Computed values

| compound | symmetry | system | theory | remark | result | lab value |
|---|---|---|---|---|---|---|
| Cl6Cs3Mo | P-31c | - | r2SCAN+U+rVV10 | - | Mo–Cl nearest-neighbor distance 2.49 Å; Cs–Cl nearest-neighbor distance 3.38 Å | - |
| Ta3Nb3As3Sb2P | C2 | at 2 GPa | HISS | - | calculated bandgap 0.00 eV | - |
| C7H3F2N | P21/m | - | r2SCAN+D3(BJ) | - | mean atomic volume 11.3 Å3/atom | volume 11.80 Å³/atom (172 K, diffraction) |
| TiTaNbCo9 | Amm2 | neutral Co vacancy (next to 8 Co, 1 Nb, 1 Ta and 2 Ti), 24-atom cell, from the pure elements | MACE-MPA-0 (machine-learned potential) | doubtful: the cells may differ in a second way, such as a distortion that only some of them made, so their differences needn't come from the stated change | E_f 1.78 eV | - |